First-principles data

In the lab, CrAs (Pnma) shows a volume of 15.57 Å³/atom (diffraction). Calculations on hexagonal chromium arsenide (CrAs) in P63/mmc, No. 194 with r²SCAN yield a volume of 16.7 Å³/atom.